Simulation summary

Q: What does DD-RSH-CAM give for S on Se's site in Sr6SeS5 [C2/m] (remark: further charges may be stable)?
A: The (2+/0) CTL above the VBM is 0.12 eV and the (2+/0) CTL below the CBM is 4.03 eV.

Q: What does r²SCAN give for monoclinic CaBeB<sub>2</sub>O<sub>5</sub> [P2<sub>1</sub>/c, monoclinic]?
A: The band center of the strongest IR absorption is 1007 cm^-1, the I<sub>IR</sub> of the strongest band is 1112 km/mol, the ΣI_IR is 7561 km/mol and the highest polar longitudinal optical phonon frequency is 1476 cm^-1.

Q: What does r²SCAN give for La3ScMg4 [P4/mmm]?
A: The K<sub>0</sub> is 35 GPa.

Q: What does WC give for Sc6RuTeSe [P-6] (remark: doubtful: it includes the strain energy of another functional's geometry)?
A: The ΔE<sub>f</sub> is -0.84 eV atom⁻¹.

Task: estimate the r2SCAN+rVV10 result for orthorhombic (NH<sub>4</sub>)<sub>4</sub>(CO<sub>3</sub>)(HCO<sub>3</sub>)<sub>2</sub>·H<sub>2</sub>O [Fmm2, orthorhombic].
Answer: H–O nearest-neighbor distance 0.98 Å, H–N nearest-neighbor distance 1.03 Å and C–O nearest-neighbor distance 1.26 Å

Task: estimate the r2SCAN+U result for LiV(PO4)F [P-1].
Answer: energy above the hull (EAH) 0.0 meV per atom and crystallographic density D<sub>x</sub> 3.26 g cm⁻³

Q: What does r2SCAN+U give for monoclinic Bi<sub>2</sub>NiTcO<sub>6</sub> [P2<sub>1</sub>/c, monoclinic]?
A: The opposite-spin valence band edge below the VBM is 0.93 eV and the spin splitting between the conduction band edges is 0.73 eV.

Task: estimate the r²SCAN result for tetragonal Ni<sub>2</sub>RuCu [P4/mmm, tetragonal].
Answer: 400–700 nm absorption cross section per volume of a sphere in water in the small-particle limit 10 μm²/μm³ and 700–1350 nm absorption cross section per volume of a sphere in water in the small-particle limit 2.3 μm²/μm³

Task: estimate the r²SCAN result for monoclinic Ta<sub>2</sub>V<sub>3</sub>P<sub>2</sub> [C2/m, monoclinic].
Answer: worst-axis ρ<sub>0λ</sub> 15.4 ×10⁻¹⁶ Ω m²

Task: estimate the r2SCAN+SOC result for trigonal ordered Zn<sub>0.5</sub>Hg<sub>0.5</sub>Te [P3m1, trigonal] (+3% biaxial strain in the (11-20) plane).
Answer: volume per atom 33.0 A^3/atom

Task: estimate the HSE06 result for NdPt3B [P4mm].
Answer: undoped electrical conductivity over relaxation time at 300 K 350 ×10¹⁸ per Ω m s, undoped electrical conductivity over relaxation time at 600 K 350 ×10¹⁸ per Ω m s and undoped electrical conductivity over relaxation time at 900 K 350 ×10¹⁸ per Ω m s

Task: estimate the r²SCAN result for hexagonal CaPdSn [P-62m, hexagonal].
Answer: N(E<sub>F</sub>) including spin-orbit coupling 0.43 per eV per atom

Task: estimate the r2SCAN+U result for Ba2InUO6 [I4/m].
Answer: energy above the hull (EAH) 0.0 meV per atom and crystallographic density D<sub>x</sub> 7.62 g cm⁻³

Q: What does r²SCAN give for trigonal Hf<sub>4</sub>CNS<sub>2</sub> [P-3m1, trigonal] (remark: metallic, and in good metals electrons carry most of the heat)?
A: The K/μ is 1.66, the longitudinal wave speed c<sub>L</sub> is 5.41 km/s, the S-wave velocity V<sub>S</sub> is 3.12 km/s, the mean acoustic wave velocity is 3.47 km/s, the θ<sub>Debye</sub> is 422 K and the minimum lattice thermal conductivity κ<sub>min</sub> is 1.1 W/m·K.

Q: What does r²SCAN give for orthorhombic CuCoTiS<sub>4</sub> [Imma, orthorhombic]?
A: The interband contribution to ε<sub>2</sub> at 3 eV is 9.2 and the interband contribution to ε<sub>2</sub> at 5 eV is 7.4.

Task: estimate the r2SCAN+rVV10 result for monoclinic ordered Ba<sub>0.5</sub>Sr<sub>0.25</sub>Ca<sub>0.25</sub>Te [P2/m, monoclinic] (at 600 K).
Answer: phonon thermal conductivity 2.1 W/m·K, isotopically pure lattice thermal conductivity 2.2 W/m·K, κ<sub>ph</sub> with boundary scattering for 100 nm grains 1.6 W/m·K, lattice component of thermal diffusivity 2.0 mm²/s, volumetric heat capacity at constant volume 1.07 MJ/(m³ K) and heat-capacity-weighted relative anharmonic linewidth (% of phonon frequency) 3.3

Task: estimate the r²SCAN result for monoclinic Na<sub>4</sub>Pd<sub>3</sub>IrO<sub>8</sub> [C2/m, monoclinic].
Answer: mean Bader basin volume V<sub>Bader</sub> of Na 8.0 Å³, mean Bader basin volume V<sub>Bader</sub> of Pd 15.5 Å³, mean Bader basin volume V<sub>Bader</sub> of Ir 12.2 Å³ and mean Bader basin volume V<sub>Bader</sub> of O 12.5 Å³

Task: estimate the r2SCAN+rVV10 result for 1T-niobium(IV) selenide [P-3m1, trigonal] (remark: metallic, and in good metals electrons carry most of the heat).
Answer: K/μ 1.48, longitudinal wave speed c<sub>L</sub> 3.64 km/s, S-wave velocity V<sub>S</sub> 2.17 km/s, mean acoustic wave velocity 2.40 km/s, θ<sub>Debye</sub> 255 K and minimum lattice thermal conductivity κ<sub>min</sub> 0.57 W/m·K
In experiments on NbSe2 (layered hexagonal, P63/mmc), the Debye temperature is 224 K (single crystal, calorimetric, specific heat).

Q: What does HSE06 give for free carriers (electrons) in hexagonal praseodymium tribromide [P6<sub>3</sub>/m, hexagonal]?
A: The peak τ-scaled power factor σS²/τ at 300 K is 6.0 ×10¹⁰ W/(m K² s), the peak τ-scaled power factor σS²/τ at 600 K is 20 ×10¹⁰ W/(m K² s) and the peak τ-scaled power factor σS²/τ at 900 K is 33 ×10¹⁰ W/(m K² s).

Q: What does r2SCAN shifted to the HSE06 gap give for A-type lanthanum sesquioxide?
A: The n<sub>⊥c</sub> (λ = 589 nm) is 2.08 and the index of refraction along c at a wavelength of 589 nm is 2.06.
When it is measured, the refractive index is 2.03 (at 589 nm, only one index listed) and the refractive index is 1.89 (at 2000 nm).

Q: What does r²SCAN give for Ti3Sn [Pm-3m]?
A: The largest atomic magnetic moment is 1.07 Bohr magnetons, the magnetization is 0.63 T, the magnitude of the spin polarization at the Fermi level is 54 % and the energetic preference for ferromagnetism over the lowest-lying alternative ordering is 15 meV per magnetic atom.

Q: What does r2SCAN+rVV10 with HSE06 band edges give for Al on Zn's site in SrZn2Sb2 [P-3m1] (in the growth that favours it most)?
A: The formation energy (charge +1, Fermi level at VBM) is 0.17 eV and the formation energy (charge 0, Fermi level at VBM) is 0.54 eV.

Q: What does r2SCAN+rVV10 give for orthorhombic diantimony triselenide [Fdd2, orthorhombic]?
A: The ΔE<sub>f</sub> is -0.18 eV atom⁻¹.
Experiment gives Sb2Se3 (Pnma) a formation enthalpy of -128 kJ/mol (at 298.15 K, by direct synthesis calorimetry).

Task: estimate the r2SCAN, against HSE06's band edges result for Li<sub>Zn</sub> in monoclinic Rb<sub>2</sub>Zn<sub>2</sub>O<sub>3</sub> [P2<sub>1</sub>/c, monoclinic].
Answer: depth ΔE of the deepest defect level from the closer of E<sub>c</sub> and E<sub>v</sub> 1.19 eV and acceptor charge transition level referenced to the VBM 1.19 eV

Q: What does r2SCAN+rVV10 give for TiO<sub>2</sub>-doped SiO<sub>2</sub> glass (9 mol% TiO<sub>2</sub>) (remark: a learned potential made the glass)?
A: The mass density ρ<sub>m</sub> is 2.34 g cm⁻³.

Q: What does r²SCAN give for monoclinic Sr<sub>4</sub>GaNbO<sub>8</sub> [P2<sub>1</sub>/c, monoclinic]?
A: The average QTAIM charge of Sr is 1.61 e, the average QTAIM charge of Ga is 1.83 e, the average QTAIM charge of Nb is 2.81 e and the average QTAIM charge of O is -1.39 e.

Task: estimate the r2SCAN+rVV10 result for monoclinic C<sub>17</sub>H<sub>18</sub>O<sub>2</sub> [P2<sub>1</sub>, monoclinic].
Answer: volume per atom 8.9 A^3/atom

Q: What does HSE06 give for RbLi2F3 [Immm, no. 71]?
A: The lattice parameter along the a axis is 3.873 Å, the cell parameter along the b axis is 3.880 Å, the lattice constant c is 9.901 Å, the crystallographic density D<sub>x</sub> is 3.490 g cm⁻³, the ⟨d<sub>NN</sub>⟩ is 2.079 Å and the minimum interatomic distance is 1.898 Å.

Task: estimate the HSE06 result for Si<sub>3</sub>Ge(112) [P-4m2] [diamond structure (110)]/ZnSe(110) [F-43m] (remark: not checked against measurements).
Answer: valence-band edge of Si<sub>3</sub>Ge above that of ZnSe 1.10 eV and conduction-band edge of Si<sub>3</sub>Ge above that of ZnSe -0.41 eV

Task: estimate the r2SCAN with HSE06 band edges result for Cl<sub>O</sub> in lithium niobate-type magnesium titanium trioxide (remark: further charges may be stable).
Answer: number of unpaired electrons in the +1 charge state 0.00 and number of unpaired electrons in the 0 charge state 1

Task: estimate the PBEsol result for monoclinic ordered Mg<sub>0.5</sub>Cd<sub>0.5</sub>Te<sub>0.25</sub>S<sub>0.75</sub> [Cm, monoclinic].
Answer: shear sound speed (polycrystalline) 2.007 km/s and elastic Debye temperature θ<sub>D</sub> 227.3 K

Task: estimate the r2SCAN+rVV10 result for trigonal InSiTe<sub>3</sub> [P-31m, trigonal].
Answer: d<sub>NN</sub>(Si–Si) 2.31 Å, Si–Te nearest-neighbor distance 2.51 Å and In–Te nearest-neighbor distance 3.01 Å